First-principles data

According to r2SCAN meta-GGA, Cs3VO(CO3)(O2)2 (space group Cm, #8) has a highest phonon frequency of 1607 cm-1, a highest longitudinal phonon frequency at gamma of 1607 cm-1, a mean phonon frequency of 392 cm-1, a Debye temperature of the mean phonon frequency of 751 K, a widest phonon gap of 287 cm-1 and a zero point energy of 72.8 meV/atom. According to Boltzmann equation in PET-OMat, on a structure that the potential relaxed and DFT didn't, ZnTiF6 (space group R-3, #148) (temperature: 300) has a mean lattice thermal conductivity at 300 K by the Boltzmann equation in a learned potential of 2.08 W/(m K), a lattice thermal conductivity in its best direction at 300 K by the Boltzmann equation in a learned potential of 2.40 W/(m K), a lattice thermal conductivity in its worst direction at 300 K by the Boltzmann equation in a learned potential of 1.93 W/(m K), a ratio of the best direction's lattice thermal conductivity to the worst's at 300 K by the Boltzmann equation in a learned potential of 1.24, a mean lattice thermal conductivity with one isotope of each element at 300 K by the Boltzmann equation in a learned potential of 2.09 W/(m K) and a mean width of the phonons, as a share of their frequency, at 300 K by the Boltzmann equation in a learned potential of 5.70 %. According to HSE06 hybrid DFT, the (11-20) surface of PdNiF6 (space group R-3) (7.4 Å film) has a net moment of 0.25 μB per atom. According to r2SCAN+rVV10, ordered Rb0.8K0.2At (space group Immm, #71) has a volume of 51.0 Å³ per atom. At the r2SCAN+rVV10 level, Sn(100)/CeO2(110) (fluorite type) shows a spacing of 2.60 Å. According to r2SCAN meta-GGA, ScPd6Sb2 (space group C2/m) has a mean Bader charge (Sc) of 1.61 e, a mean Bader charge (Pd) of -0.37 e and a mean Bader charge (Sb) of 0.30 e. At the r2SCAN meta-GGA level, ordered Ga0.5Al0.5N (space group Cm, #8) (biaxially strained by +1.5% in the (100) plane) shows a volume of 11.2 Å³ per atom. According to r2SCAN meta-GGA, V5Cr2B12 (space group Immm) has a calculated band gap of 0.00 eV. At the r2SCAN+rVV10 level, KAgHg2Cl6 (space group C2/c, #15) shows a volume of 26.6 Å³ per atom. According to r2SCAN meta-GGA, ScNbO4 (space group Cmmm, #65) has an energy of formation of -3.30 eV per atom. At the r2SCAN meta-GGA level, Ca2Pd3ZnGe4 (space group P-4m2, #115) shows a field gradient Vzz (Ca) of 1.22 ×10²¹ V/m², a field gradient's asymmetry (Ca) of 0.29, a quadrupole coupling size (Ca) of 1.20 MHz, a highest NQR line (Ca) of 0.255 MHz, a field gradient Vzz (Zn) of -0.70 ×10²¹ V/m² and a field gradient's asymmetry (Zn) of 0.00. According to HSE06 hybrid DFT, a nearest-neighbor Li_Zn–Vac_Zn pair in InGaZnO4 (space group P2/m, #10) (long-range-ordered alloy) has a transition level above valence band (-2/-3) of 1.81 eV and a transition level below conduction band (-2/-3) of 1.18 eV. According to HSE06 with spin–orbit coupling, holes in ordered Ba0.8Ca0.2F2 (space group I4/m, #87) (remark: The holes are so heavy that they may hop rather than move in bands, which the calculation assumes) has a Seebeck coefficient at 600 K (doping 1e+18 per cm³) of 873 μV/K, a Seebeck coefficient at 600 K (doping 1e+19 per cm³) of 675 μV/K, a Seebeck coefficient at 600 K (doping 1e+20 per cm³) of 476 μV/K and a Seebeck coefficient at 600 K (doping 1e+21 per cm³) of 278 μV/K. According to r2SCAN meta-GGA, Au2Al2Sn (space group P63/mmc) has a nearest neighbours (Au–Al) of 2.54 Å and a nearest neighbours (Au–Sn) of 2.87 Å. According to PET-MAD-S 1.6+D3(BJ) (machine-learned potential), ordered GaTe0.125Se0.875 (space group P3m1, #156) (+1.5% axial strain in the [11-20] direction) has a lowest optical phonon at the zone centre (negative if imaginary) of 12.04 cm⁻¹. According to r2SCAN+rVV10 with HSE06 band edges, a Sn_Sb center in stibnite Sb2S3 (space group Pnma, #62) (4c site at fractional coordinates (0.35, 0.25, 0.96), growth optimized for forming this defect) (remark: further charges may be stable) has a formation energy with Fermi level in mid gap of 0.33 eV. At the r2SCAN meta-GGA level, Ba3Al10TiO20 (space group C2/m) shows an elastic constant (C44) of 90.7 GPa, an elastic constant (C55) of 81.7 GPa, an elastic constant (C66) of 58.8 GPa, an elastic constant (C15) of 5.7 GPa, an elastic constant (C25) of 12.6 GPa and an elastic constant (C35) of -11.1 GPa. At the r2SCAN meta-GGA level, Na2BiS3 (space group P-1, #2) shows a mean Bader basin volume (Na) of 9.9 Å³, a mean Bader basin volume (Bi) of 25.8 Å³ and a mean Bader basin volume (S) of 33.2 Å³. At the DFT (PBEsol) level, L12 Ni3Fe (space group Pm-3m) (+1.2% biaxial strain in the (001) plane) shows a volume of 10.7 Å³ per atom. Experiment gives unstrained Ni3Fe (Pm-3m) a volume of 11.14 Å³/atom (diffraction). According to r2SCAN+rVV10, rhombohedral B6P(01-12) with an orthorhombic AlInN2(100) [wurtzite (11-20)] overlayer has a work of separation of 3.59 J/m², a shortest distance across of 1.52 Å and an interface dipole of -0.660 eV. At the r2SCAN meta-GGA level, Sc2Nb4In3C3 (space group C2/c) shows an energy of formation of -0.63 eV per atom. At the r2SCAN with HSE06 band edges level, a Ni_Zr center in polar orthorhombic ZrO2 (at the chemical potential limit most favorable to the defect) (remark: further charges may be stable) shows a formation energy with Fermi level at valence band top (charge +2) of 0.74 eV, a formation energy with Fermi level at valence band top (charge +1) of 1.81 eV, a formation energy with Fermi level at valence band top (charge 0) of 2.88 eV, a formation energy with Fermi level at valence band top (charge -1) of 4.32 eV, a formation energy with Fermi level at valence band top (charge -2) of 6.17 eV and a formation energy with Fermi level at valence band top (charge -3) of 11.04 eV. At the r2SCAN+rVV10 with HSE06 band edges level, a Vac_Bi center in CaMg2Bi2 (space group P-3m1, #164) shows an emission width at 300 K (hole capture at charge 0) of 0.29 eV. According to HSE06 hybrid DFT, NaGaAs (001) (space group C2/m, #12) (7.1 Å slab) has a surface electron affinity of 2.26 eV.